| formula | symmetry | case | theory | remark | result | measured |
|---|---|---|---|---|---|---|
| Sn2Ca5N6 | C2/m | - | r2SCAN shifted to the HSE06 gap | - | calculated onset–gap separation (E_onset − E_gap) 0.13 eV; direct optical absorption onset E_onset at 10 μm⁻¹ 3.19 eV; linear absorption coefficient (direct transitions, 589 nm) 0.00 per μm; photovoltaic efficiency limit of a 0.5 μm film from direct optical transitions 12.7 % | - |
| Sr2GeO4 | Fddd | interstitial hydrogen atom, in the growth that favours it most | r2SCAN with HSE06 band edges | further charges may be stable | formation energy at the VBM for charge state +1 -1.95 eV; formation energy at the VBM for charge state -1 6.02 eV | - |
| WNb2 | C2/m | - | HSE06 | - | average DOS within approximately ±0.4 eV of the Fermi level 0.785 states/eV per atom | - |
| Mo2OF8 | C2/m | - | r2SCAN+U+rVV10 | - | Curie–Weiss temperature 569 K | - |
| KBaSb | P63/mmc | - | PET-OMat-S (machine-learned potential) | - | incompressibility 20 GPa | - |
| amorphous La2O3 | - | Mn on La's site | HSE06 | this method failed its lab check; a learned potential made the glass | standard deviation of the (+2/+1) trap level above EV among sites 0.53 eV; standard deviation of the (+1/0) trap level above EV among sites 0.41 eV; standard deviation of the (0/-1) trap level above EV among sites 0.25 eV; standard deviation of the (+2/0) trap level above EV among sites 0.09 eV | - |
| Ca3Au8Si3 | C2/m | - | r²SCAN | - | real part of the relative permittivity at 633 nm -7.2; ε″(633 nm) 17 | - |
| sulvanite (VCu3S4) | - | at 600 K | r²SCAN | - | frequency at which the normalised accumulated lattice thermal conductivity reaches 50% 35 cm-1; frequency at which the normalised accumulated lattice thermal conductivity reaches 90% 76 cm-1 | - |
| AlAgGeSe4 | I-4 | - | r2SCAN+rVV10 | - | single-axis rms displacement u_rms (Ag, 0 K) 0.051 angstrom; single-axis rms displacement u_rms (Al, 0 K) 0.054 angstrom; single-axis rms displacement u_rms (Ge, 0 K) 0.042 angstrom; single-axis rms displacement u_rms (Se, 0 K) 0.045 angstrom | - |
| ScPdLa2O6 | C2/m | - | r²SCAN | - | B/G 2.60; P-wave velocity VP 5.94 km/s; shear sound velocity 2.99 km/s; average sound velocity 3.36 km/s; T_Debye 422 K; amorphous limit of the lattice thermal conductivity 1.2 W m-1 K-1 | - |
| LaMn2SbAs | Cmcm | - | PET-OMat-S (machine-learned potential) | doubtful: it relaxed to a cell whose proportions differ from the given one's by over 8%; without LO-TO splitting | ω_max(Γ) 274 cm-1 | - |
| Ga2Ca5As6 | Pbam | holes | HSE06 + spin-orbit coupling | - | Seebeck coefficient (1e+18 cm⁻³ doping, 300 K) 544 μV K⁻¹; Seebeck coefficient (1e+19 cm⁻³ doping, 300 K) 346 μV K⁻¹; Seebeck coefficient (1e+20 cm⁻³ doping, 300 K) 157 μV K⁻¹ | - |
| P-4m2 InGaAs2(100) [zincblende (110)] on P-4m2 AlGaAs2(112) [zincblende (110)], fit 4 | - | - | r2SCAN+rVV10 | not checked against measurements | valence band lineup (InGaAs2 measured from AlGaAs2) 0.37 eV; conduction band lineup (InGaAs2 measured from AlGaAs2) -0.77 eV | - |
| Sn4Rh4Ba3 | I-43m | - | r²SCAN | - | magnetic moment 0.00 μB/atom | - |
| Ga2Pd9Sc | P4/mmm | - | r²SCAN | - | average Bader charge of Sc 1.66 e; average Bader charge of Pd -0.34 e; average Bader charge of Ga 0.68 e | - |
| In4GaSn4 | P2/m | - | r²SCAN | - | wavelength of the dip in reflectivity 710 nm; reflectance at the dip minimum 82 % | - |
| cubic Y2O3 | Ia-3 | hafnium–nitrogen complex (Hf_Y–N_O) | HSE06 | Hf_Y–N_O(+5) may not be converged | complex binding energy (isolated defects minus complex) for Fermi level at the host's own trapped hole's level -0.93 eV | - |
| Zn2Pd4Sr3 | C2/m | - | r²SCAN | - | 11 component of the elastic stiffness tensor in Voigt notation 83.7 GPa; 12 component of the elastic stiffness tensor in Voigt notation 38.9 GPa; 13 component of the elastic stiffness tensor in Voigt notation 40.1 GPa; 22 component of the elastic stiffness tensor in Voigt notation 113 GPa; 23 component of the elastic stiffness tensor in Voigt notation 49.6 GPa; 33 component of the elastic stiffness tensor in Voigt notation 95.8 GPa | - |
| IrNiScY | F-43m | - | r²SCAN | - | density of states at the Fermi level with spin-orbit coupling 0.54 per eV per atom; cohesive energy Ec including the spin-orbit interaction 5.43 eV per atom | - |
| Ti5Cd | P-6m2 | at 10 GPa | r²SCAN | - | calculated E_gap 0.00 eV | - |
| α-Sn | Fd-3m | +0.5% biaxial strain in the (110) plane | LDA | without LO-TO splitting | ω_max(Γ) 192 cm-1 | Sn (alpha (diamond cubic), Fd-3m): highest zone-centre phonon 196.7 cm⁻¹ (film, 300 K, Raman mapping) |
| RbCrP2Se5S2 | C2 | - | r2SCAN+rVV10 | - | average QTAIM atomic volume of Rb 29.3 Å³; average QTAIM atomic volume of Cr 10.6 Å³; average QTAIM atomic volume of P 13.6 Å³; average QTAIM atomic volume of Se 32.0 Å³; average QTAIM atomic volume of S 30.3 Å³ | - |
| amorphous Ge55Ta45 oxide | - | - | r2SCAN+rVV10 | a learned potential made the glass | site-averaged Ge Born charge 3.81 e; site-averaged O Born charge -2.11 e; site-averaged Ta Born charge 5.78 e | - |
| Sn2Zn2As3P | C2 | - | r2SCAN+rVV10 | - | 11 component of the elastic stiffness tensor in Voigt notation 117 GPa; 12 component of the elastic stiffness tensor in Voigt notation 50.8 GPa; 13 component of the elastic stiffness tensor in Voigt notation 35.5 GPa; 22 component of the elastic stiffness tensor in Voigt notation 100 GPa; 23 component of the elastic stiffness tensor in Voigt notation 51.4 GPa; 33 component of the elastic stiffness tensor in Voigt notation 116 GPa | - |
| La3RhAl | C2/m | - | r²SCAN | - | 44 component of the elastic stiffness tensor in Voigt notation 21.7 GPa; 55 component of the elastic stiffness tensor in Voigt notation 16.2 GPa; 66 component of the elastic stiffness tensor in Voigt notation 11.2 GPa; 15 component of the elastic stiffness tensor in Voigt notation 1.4 GPa; 25 component of the elastic stiffness tensor in Voigt notation -3.1 GPa; 35 component of the elastic stiffness tensor in Voigt notation 4.3 GPa | - |
| Ba2YbTaO6 | I4/m | - | r²SCAN | - | formation energy -3.38 eV per atom | - |
| HfAgCu4 | F-43m | - | r²SCAN | - | frequency of the lowest Γ-point optical mode (negative values denote imaginary frequencies) 117.5 cm-1 | - |
| SrHfSi2O7 | C2 | - | r²SCAN | - | Si–O nearest-neighbor distance 1.61 angstrom; Hf–O nearest-neighbor distance 2.05 angstrom; Sr–O nearest-neighbor distance 2.39 angstrom | - |
| non-crystalline Si0.94Zr0.06O0.669N0.887 | - | - | r2SCAN+rVV10 | a learned potential made the glass | volumetric mass density 2.925 g/cm³; Young's modulus 159 GPa; cation coordination number (mean) 4.10; mean bond distance 1.742 angstrom; energy of formation from the elements -1.81 eV per atom | - |
| C9H9ClCuN5 | P-1 | - | r2SCAN+rVV10 | - | Cu 3d electron count per atom (filled states) 9.6; Cu 3d-band center vs. VBM (occupied states) -0.90 eV; C 2p electron count per atom (filled states) 2.8; C 2p-band center vs. VBM (occupied states) -5.40 eV; N 2p electron count per atom (filled states) 3.1; N 2p-band center vs. VBM (occupied states) -4.76 eV | - |
| NaLiF2 | R-3m | - | r2SCAN + spin-orbit coupling | - | valence-band spin splitting Δv 0.00 meV; linear-in-k valence-band spin-splitting parameter 0.00 eV Å; SOC-induced conduction-band spin splitting 0.00 meV; CB spin-splitting coefficient α 0.00 eV Å | - |
| NaZnSiO4H | P212121 | - | r²SCAN | signs depend on the cell's orientation | second-order NLO tensor element d14 -0.09 pm/V | - |